{"compound": "hexagonal GeSb2Te4", "space_group": "R-3m", "method": "r2SCAN+rVV10", "static bulk modulus [GPa]": 34, "bulk modulus B at 0 K [GPa]": 33, "bulk modulus B at room temperature [GPa]": 28, "heat capacity at constant pressure (T = 300 K) [J/(mol K)]": 176.4, "specific heat c at room temperature [kJ/(kg K)]": 0.214}
{"compound": "litharge (lead(II) oxide) (PbO)", "method": "r2SCAN+rVV10", "static bulk modulus [GPa]": 23, "bulk modulus B at 0 K [GPa]": 22, "bulk modulus B at room temperature [GPa]": 20, "heat capacity at constant pressure (T = 300 K) [J/(mol K)]": 44.4, "specific heat c at room temperature [kJ/(kg K)]": 0.199, "expt.": "bulk modulus 23.1 GPa (powder, high-pressure X-ray diffraction), heat capacity 45.81 J/(mol K) (red, tetragonal, 298 K)"}